Simulation summary

Task: estimate the r2SCAN meta-GGA result for AgLa2Pd in P21/m.
Answer: N_5d(EF) of La in states/(eV·La atom) 1.23, N_4f(EF) of La in states/(eV·La atom) 0.12, N_4d(EF) of Pd in states/(eV·Pd atom) 0.12 and N_4d(EF) of Ag in states/(eV·Ag atom) 0.042

Task: estimate the r²SCAN+U+rVV10 shifted to the HSE06 gap result for I6MgV2 in C2/m.
Answer: RI (long-wavelength limit) 2.09, optical dielectric constant 4.37, refractive index at a wavelength of 589 nm 2.16, double refraction at long wavelengths 0.064, 589 nm birefringence 0.076 and reciprocal dispersive power 23

Task: estimate the r²SCAN+U result for MgO10V4 in P-1 (temperature: 300 K).
Answer: frequency below which phonons contribute 50% of κL in 100 nm grains 93 1/cm and frequency below which phonons contribute 90% of κL in 100 nm grains 240 1/cm

Task: estimate the PBE0 result for Ga on Ge's site next to N on O's site in rutile GeO2 in P42/mnm (remark: Ga_Ge–N_O(+4) may not be converged; Ga_Ge–N_O(+3) has rearranged away from the named sites).
Answer: transition level ε(4+/3+) measured from the VBM 1.18 eV

Q: What does r2SCAN meta-GGA give for As4Ir3Sr2 in Fmmm?
A: The N_4d(EF) of Sr in states/(eV·Sr atom) is 0.28, the N_5d(EF) of Ir in states/(eV·Ir atom) is 0.77, the N_4s(EF) of As in states/(eV·As atom) is 0.028 and the N_4p(EF) of As in states/(eV·As atom) is 0.50.

Task: estimate the r²SCAN + spin-orbit coupling result for F6IrK2Li in Fm-3m.
Answer: spin-orbit split-off energy 0.74 eV, VB spin splitting 0.00 meV, coefficient α of the SOC-induced valence-band spin splitting 0.00 eV Å, conduction-band spin splitting 0.00 meV and coefficient α of the linear-in-k spin splitting in the conduction band 0.00 eV Å

Task: estimate the r2SCAN meta-GGA result for AlPSi in R3m.
Answer: theoretical Eg^dir 2.262 eV

Task: estimate the r²SCAN+rVV10 result for C20H12FeN8Pd(001) surface in P-1 (terminated by C2N2 over FePd, from the bulk band edges).
Answer: surface ionization potential 5.69 eV

Q: What does r²SCAN with HSE06 band edges give for a Lu vacancy in fergusonite lutetium niobate in C2/c (growth conditions giving the lowest defect formation energy) (remark: further charges may be stable)?
A: The formation energy (EF = Eg/2) is 2.21 eV.

Q: What does r²SCAN+rVV10 give for zinc gallate (100)/InGaO3(11-20), coincidence cell 2?
A: The d_min (film–substrate) is 1.83 Å and the interface dipole barrier is 1.40 eV.

Q: What does DFT (PBEsol) give for MnAgAl2 in P4/mmm?
A: The D(E) averaged from about 0.2 eV below to about 0.2 eV above EF is 0.487 states/eV per atom, the average vF is 3.945 10⁵ m/s, the spin polarization near the Fermi level is -29.52 %, the Voigt–Reuss–Hill shear modulus is 48.78 GPa, the Young's modulus E in the Hill approximation is 129.4 GPa and the single-crystal elastic constant C11 is 256.5 GPa.

Task: estimate the r2SCAN meta-GGA result for crystalline Re on amorphous ZrO2 with 7 O/nm² between them (remark: a learned potential made the glass).
Answer: electrode work function (WF) after interface cleavage 5.710 eV and W_sep (unrelaxed) 1.969 J m-2

Task: estimate the r²SCAN+U+rVV10 shifted to the HSE06 gap result for CoF3H in P21/c.
Answer: RI (long-wavelength limit) 1.47, optical dielectric constant 2.17, refractive index at a wavelength of 589 nm 1.48, double refraction at long wavelengths 0.032, 589 nm birefringence 0.033 and reciprocal dispersive power 78

As measured, Cu (Fm-3m) has a volume of 11.81 Å³/atom (diffraction).
Task: estimate the DFT-LDA result for hcp copper in P63/mmc.
Answer: average volume per atom 10.9 Å³/atom

Q: What does r²SCAN+rVV10 give for AlB2-type yttrium disilicide (10-10)/lanthanum oxyorthosilicate (010), coincidence cell 2?
A: The d_min (film–substrate) is 1.72 Å and the interface dipole barrier is 1.37 eV.

Task: estimate the r²SCAN+rVV10 result for Cr2Na2Te6Ti in C2/m.
Answer: Fermi-level density of states g(EF) in the presence of SOC 0.16 per eV per atom